DFT results

| crystal | space group | system | functional | remark | result | measured |
|---|---|---|---|---|---|---|
| BiPtS | Imma | - | DFT-r2SCAN | - | net spin moment 0.00 μB/atom | - |
| HfZrC2 | P4/mmm, tetragonal | - | PET-OMAD-S (machine-learned potential) | - | volume per atom 12.5 Å³/atom | - |
| rock salt BaS | - | -0.5% biaxial strain parallel to (001) | DFT-HSE06 | - | theoretical Eg 3.07 eV | unstrained BaS (Fm-3m): band gap 4.0 eV |
| KMnFe4O8 | C2/m, monoclinic | - | r2SCAN+U | - | maximum on-site magnetic moment 3.62 Bohr magnetons | - |
| ScZrGeAs | Cmcm, orthorhombic | - | PET-OMAD, quasi-harmonic to first order (on a structure that the potential relaxed and DFT didn't) | - | MLIP-predicted CLTE at room temperature, averaged over the three axes 10.6 ppm/°C; linear thermal expansivity α averaged over 300–1000 K with a machine-learned force field 11.2 ppm/°C; thermodynamic Grüneisen parameter at room temperature computed with a machine-learned interatomic potential 1.57; linear thermal expansion coefficient along the a axis at room temperature from a machine-learning potential 5.8 ppm/°C; αb (300 K, MLIP) 11.0 ppm/°C; αc (300 K, MLIP) 15.0 ppm/°C | - |
| β-Li3PO4 | Pmn21 | - | DFT-r2SCAN | - | high-frequency dielectric constant 2.45 | - |
| Ag2NiFeO4 | C2/m, monoclinic | - | r2SCAN+U | - | net spin moment 0.00 μB/atom | - |
| SrSO4 | Cmcm, orthorhombic | - | r2SCAN+rVV10 | - | net spin moment 0.00 μB/atom | - |
| antiperovskite Sc3InC | Pm-3m | - | DFT-PBEsol | doubtful | DOS within ~0.2 eV of EF 0.152 states/eV per atom | - |
| HfTa10O25 | P-4m2, tetragonal | - | DFT-r2SCAN | the magnetic order is undecided | maximum on-site magnetic moment 0.07 Bohr magnetons; magnetic polarization J 0.01 T; magnitude of the spin polarization at the Fermi level 17 %; ferromagnetic stabilization energy relative to the lowest competing magnetic order 0.0 meV per magnetic atom | - |
| NaLiCrO4 | Cmcm, orthorhombic | - | DFT-r2SCAN | - | net spin moment 0.00 μB/atom | - |
| zinc blende ZnS | - | - | DFT-PBEsol | - | G_VRH 34.53 GPa; modulus of elasticity (Hill average) 90.44 GPa; single-crystal elastic constant C11 106.8 GPa; single-crystal elastic constant C12 65.41 GPa; single-crystal elastic constant C44 48.65 GPa; Voigt-Reuss-Hill Poisson ratio ν_VRH 0.310 | shear modulus 31.5 GPa (sphalerite, 298 K, isotropic average), Young's modulus 74.5 GPa (Cleartran), C11 98.1 GPa (zinc blende), C12 62.7 GPa (zinc blende), C44 46.2 GPa (cubic ZnS structure), Poisson's ratio 0.318 (zincblende, polycrystal, CVD multispectral grade) |
| K2NiO3 | Pnma, orthorhombic | - | r2SCAN+U | - | net spin moment 0.00 μB/atom | - |
| PbMgAu2S4 | I-4, tetragonal | - | r2SCAN+rVV10 | - | theoretical density 6.52 g/cm³; E_hull (compound itself excluded from the hull) 287 meV/atom; cohesive energy 3.45 eV atom⁻¹; density of states at the Fermi level 0.11 per eV per atom | - |
| Li3MoO4 | P-1, triclinic | - | DFT-r2SCAN | - | theoretical Eg 1.03 eV | - |
| beta1-NiZn | - | - | rSCAN | - | DOS within ~0.2 eV of EF 0.285 states/eV per atom; ⟨vF⟩ 8.191 10⁵ m/s | - |
| NiBr2 | R-3m | sheet, 2 layers | DFT (LDA) | - | cleaving energy 0.22 J/m² | - |
| KSc2F7 | Cmmm, orthorhombic | - | DFT-PBE | - | E_form -3.75 eV atom⁻¹ | - |
| TaWGe4 | P4/mmm, tetragonal | fixed TaWSi4 cell | DFT-r2SCAN | - | DOS within ~0.2 eV of EF 0.215 states/eV per atom; direction-averaged Drude plasma frequency 4.250 eV; basal-plane Drude plasma energy ħω_p 4.870 eV; unscreened plasma frequency along c 2.602 eV; orientationally averaged ρλ figure of merit 19.90 10⁻¹⁶ Ω m²; ρ0λ within the basal plane 15.31 10⁻¹⁶ Ω m² | - |
| YScTa2O8 | P2 | - | DFT-PBEsol | doubtful | hole effective mass (harmonic mean over directions) 2.752 mₑ | - |
| Cs3AuTe2 | C2/c, monoclinic | - | r2SCAN+rVV10 | - | volume per atom 46.7 Å³/atom | - |
| SbB3O6 | C2 | - | DFT-HSE06 | - | theoretical minimum direct band gap 5.82 eV | - |
| A15 V3Pt | Pm-3n, cubic | - | BLYP | - | DOS within ~0.2 eV of EF 1.488 states/eV per atom | - |
| LaYCd4 | Pmmm | - | DFT-r2SCAN | - | E_form -0.40 eV atom⁻¹ | - |
| W3Nb2 | I4/mmm, tetragonal | - | DFT-PBE | - | DOS within ~0.2 eV of EF 0.509 states/eV per atom | - |
| Na3PO2S2 | P21/c | - | DFT-r2SCAN | - | net spin moment 0.00 μB/atom | - |
| Sr3AsS2 | P-62m | - | HSEsol | - | net spin moment 0.00 μB/atom | - |
| TlCuMnSe2 | I-4m2, tetragonal | - | DFT-r2SCAN | - | theoretical density 6.98 g/cm³; E_hull (compound itself excluded from the hull) -16 meV/atom; cohesive energy 3.45 eV atom⁻¹ | - |
| HfNbTe | P4/nmm, tetragonal | nonmagnetic calculation | vdW-DF3-opt2 | - | volume per atom 22.8 Å³/atom | - |
| TeO2 | Pbcn, orthorhombic | - | r2SCAN+rVV10 | - | volume per atom 16.8 Å³/atom | TeO2 (P41212): volume 14.66 Å³/atom (diffraction) |
| LuScRh2 | Fm-3m, cubic | - | DFT-r2SCAN | - | net spin moment 0.00 μB/atom | - |
| Mn3Cu4As3 | Cmcm, orthorhombic | - | r2SCAN+rVV10 | - | maximum on-site magnetic moment 3.90 Bohr magnetons; magnetic polarization J 0.00 T; magnitude of the spin polarization at the Fermi level 0.0 %; ferromagnetic stabilization energy relative to the lowest competing magnetic order -156 meV per magnetic atom | - |